With r2SCAN, we obtain for cubic ScCuZn2 (space group Fm-3m, cubic) an electronic density of states at the Fermi level N(EF) of 0.36 per eV per atom.
Calculations on tetragonal WSi2 (space group I4/mmm) with HSE06 + SOC yield a ni(300 K) of 7.8e+20 cm⁻³, a ni(600 K) of 7.9e+20 cm⁻³ and a ni(900 K) of 8.1e+20 cm⁻³.
With r2SCAN, we obtain for cubic LiPtGa2 (space group Fm-3m, cubic) a ħω_p of 7.3 eV, a root-mean-square Fermi velocity of 1.17 ×10⁶ m/s, a Fermi-level density of states g(EF) summed over spin of 0.21 per eV per atom, an electron–phonon coupling constant λ of 0.50, a transport EPC parameter of 0.49 and an energy below which phonons contribute 50% of the transport coupling constant λtr of 9.6 meV.
Calculations on monoclinic Ta2PdS6 (space group C2/m, monoclinic) with vdW-DF3-opt2 yield a net spin moment of 0.00 μB/atom.
With r2SCAN, we obtain for tetragonal PdIn4Ga (space group I4_1/amd, tetragonal) a 400–700 nm absorption cross section per volume of a sphere in water in the small-particle limit of 8.9 μm²/μm³ and a 700–1350 nm absorption cross section per volume of a sphere in water in the small-particle limit of 3.5 μm²/μm³.
Calculations on orthorhombic Ra(XeF2)5(AsF6)2 (space group Fmmm, orthorhombic) with r2SCAN yield an atomic volume of 19.0 Å³ per atom.
With G0W0+BSE, we obtain for rhombohedral CaBi2TiO6 (space group R3, rhombohedral) a median energy of optical transitions of 6.029 eV.
Calculations on monoclinic Sr3TiTa2O9 (space group C2/m, monoclinic) with r2SCAN+U yield a magnitude of the Ti spin magnetic moment with spin-orbit coupling of 0.70 Bohr magnetons.
With r2SCAN, we obtain for rhombohedral CaCu9Ag2 (space group R-3m, rhombohedral) an imaginary part of the interband dielectric function at 0.5 eV of 85, an imaginary part of the interband dielectric function at 0.75 eV of 59, an imaginary part of the interband dielectric function at 1 eV of 43, an imaginary part of the interband dielectric function at 1.25 eV of 33, an imaginary part of the interband dielectric function at 1.5 eV of 19 and an imaginary part of the interband dielectric function at 2 eV of 11.
Experimentally, MoN (P63mc) at ambient pressure has a volume of 10.01 Å³/atom (diffraction). With HSE06, we obtain for NiAs-type molybdenum mononitride (at a pressure of 1.5 GPa) an atomic volume of 9.7 Å³ per atom.
Calculations on orthorhombic RbV(HPO3)2 (space group Cmc2_1, orthorhombic) (at T = 300 K) with r2SCAN+U yield a median heat-carrier speed in the most thermally conductive direction of 2.5 km/s and a median relaxation time τ of the heat carriers in the direction of maximum thermal conductivity of 4.0 ps.
With r2SCAN, we obtain for monoclinic SrZnSb3 (space group P2_1/m, monoclinic) (nonmagnetic calculation) a theoretical bandgap of 0.00 eV.
With r2SCAN, we obtain for orthorhombic Y2CoGe (space group Amm2, orthorhombic) an Y 4d PDOS at EF (states/eV/Y atom) of 0.47, a Co 3d PDOS at EF (states/eV/Co atom) of 0.72, a Ge 4s PDOS at EF (states/eV/Ge atom) of 0.005 and a Ge 4p PDOS at EF (states/eV/Ge atom) of 0.49.
Calculations on interstitial O in MgTa2O6 (space group P42/mnm) with r2SCAN with HSE06 band edges (remark: further charges may be stable) yield a number of unpaired spins in charge state 0 of 0.00, a number of unpaired spins in charge state -1 of 1 and a number of unpaired spins in charge state -2 of 0.00.
With r2SCAN+rVV10, we obtain for the (10-10) surface of K6Na3AlSb4 (space group P63/mmc) (ending in 2 Sb over 2 K) an occupied surface-state energy relative to the VBM of 0.62 eV, an offset of the empty surface band minimum below the bulk CBM of 0.50 eV and an azimuthally averaged tensile surface stress of -0.1 N/m.
Calculations on tetragonal LiBrF4 (space group I-4, tetragonal) with r2SCAN yield a theoretical minimum vertical gap between the valence and conduction bands of 3.96 eV.